DFT results

Experiment gives U2Co2Al (P4/mbm) a density of 11.85 g/cm³ (U3Si2 type, X-ray density). Calculations on U2Co2Al (P4/mbm) with r2SCAN yield a density ρ of 12.01 g/cm^3, an energy above the lowest-energy combination of other phases of 118 meV/atom, a cohesive energy E_c of 4.94 eV/atom and a D(E_F) of 0.82 per eV per atom. Calculations on CuN2H6Br (C2/c, No. 15) with r2SCAN+rVV10 yield an average atomic basin volume of copper from Bader analysis of 16.4 Å³, an average atomic basin volume of nitrogen from Bader analysis of 15.7 Å³, an average atomic basin volume of hydrogen from Bader analysis of 3.5 Å³ and an average atomic basin volume of bromine from Bader analysis of 39.3 Å³. With r2SCAN+rVV10 with HSE06 band edges, we obtain for the Fm-3m NaCl(100)/Cmcm AgCuS(110) interface, lattice match 2 a band offset VBM(NaCl) − VBM(AgCuS) of -4.12 eV and a band offset CBM(NaCl) − CBM(AgCuS) of 1.43 eV. With r2SCAN, we obtain for SnHf4C2P (P-6m2, No. 187) a ρλ along the worst axis of 64.9 ×10⁻¹⁶ Ω m². With HSE12s, we obtain for manganese hexafluorotitanate (P-1, No. 2) (biaxial ε_∥ = -2%, (010) plane) a computed VBM–CBM gap of 4.19 eV. Calculations on Cu2TiAl (Fm-3m) with r2SCAN yield a Drude plasma energy ħΩ_p of 4.88 eV, a v_F,rms of 5.53 ×10⁵ m/s and a ρλ of 11.5 ×10⁻¹⁶ Ω m². With r2SCAN, we obtain for Zr6PtGe2 (P-62m) a Drude plasma energy ħΩ_p of 3.01 eV, a v_F,rms of 2.87 ×10⁵ m/s, a ρλ of 16.4 ×10⁻¹⁶ Ω m², a lowest Drude plasma frequency of 1.97 eV, a largest intraband plasma frequency of 4.41 eV and a resistivity scaling figure of merit ρλ for the best axis of 8.02 ×10⁻¹⁶ Ω m². Calculations on Ag3Mg2 (I4/mmm, No. 139) with r2SCAN yield a dip position in the reflection spectrum of 450 nm and a reflectance at the dip minimum of 68 %. With r2SCAN, we obtain for Sn2GaMgBa (I-4m2, No. 119) an average Bader charge of Ba of 1.25 e, an average Bader charge of Mg of 1.47 e, an average Bader charge of Ga of -0.30 e and an average Bader charge of Sn of -1.21 e. With r2SCAN+rVV10 shifted to the HSE06 gap, we obtain for cesium hexachlororhenate (Fm-3m, No. 225) a refractive index extrapolated to infinite wavelength of 1.84, a high-frequency dielectric constant of 3.38, an index of refraction n for 589 nm light of 1.88, an Abbe number of 22, an energy at which direct absorption first reaches 1 per micrometre of 3.25 eV and a computed offset of the absorption onset above the band gap of 0.29 eV. Calculations on a self-trapped hole (STH) in SiAsTe3 (R-3, No. 148) with r2SCAN+rVV10 (remark: no self-trapped carrier was found) yield a polaron self-trapping energy of 0.00 eV. With r2SCAN, we obtain for Ag2Pd8Ni (C2/m, No. 12) a magnetic polarization J of 0.22 T and a DOS spin polarization at E_F of -46 %. With r2SCAN, we obtain for Al14Cu3S24 (Cm, No. 8) an elastic stiffness C46 of -15.6 GPa. Calculations on YbSr2SbBr3 (P4/mmm, No. 123) with HSE06 yield a computed VBM–CBM gap of 2.00 eV. With r2SCAN, we obtain for a crystalline Ni3Ru/ZrO2 stack, with 4.5 interfacial O atoms per nm² (remark: a learned potential made the glass) a Φ_m,vac (separated metal slab) of 5.964 eV and a work of separation W_sep without relaxation of 2.067 J/m^2. Calculations on SrCu2Zn3 (Cmcm) with r2SCAN yield a magnitude of the Cu quadrupole coupling constant of 14.7 MHz and a position of the highest-frequency peak in the copper NQR spectrum of 7.63 MHz. Calculations on the (010) surface of CsCo4As4 (Cmmm) (no spin) with r2SCAN yield an electron work function of 1.45 eV. With r2SCAN+U, we obtain for FeCuBaF7 (Cc, No. 9) an average atomic basin volume of barium from Bader analysis of 23.4 Å³, an average atomic basin volume of copper from Bader analysis of 9.0 Å³, an average atomic basin volume of iron from Bader analysis of 7.2 Å³ and an average atomic basin volume of fluorine from Bader analysis of 13.2 Å³. With r2SCAN+U, we obtain for strontium manganate(VI) (P21/c, No. 14) an rms displacement of O along the a axis at 298 K of 0.123 Å, an RMS atomic displacement (O, b axis, 298 K) of 0.128 Å and a √⟨u_c²⟩ of O at 298 K of 0.124 Å. In the lab, LiAlO2 (P41212) shows a volume of 10.43 Å³/atom (345 K, diffraction) and a formation enthalpy of -1190 kJ/mol (298 K, Kubaschewski's thermochemical tables). Calculations on LiAlO2 (Pnma) (compare: structure) with RPBE yield a V_0 (RPBE) of 8.22 Å^3/atom and an E_form (GGA-RPBE) of -2.475 eV/atom. With r2SCAN, we obtain for AuAgCu2Pd (C2/m, No. 12) an imaginary part of the interband dielectric function at 3 eV of 8.4 and an imaginary part of the interband dielectric function at 5 eV of 5.0. With r2SCAN+rVV10, we obtain for CeK2I2Cl4 (C2/m, No. 12) a magnitude of the Cl quadrupole coupling constant of 4.27 MHz and a position of the highest-frequency peak in the chlorine NQR spectrum of 2.15 MHz. With PBEsol+DMFT at 600 K with a fixed double counting, we obtain for Nb3Mn (Pm-3n) (double counting: fixed, bands: pbesol, kelvin: 600) a minimum of the magnetic-ion character at the VBM and at the CBM (DMFT, 0 if gapless or if the gap is set by a wide band) of 0.00 %. With r2SCAN+U, we obtain for Al2VO7B2 (R32, No. 155) a bulk modulus K of 119 GPa.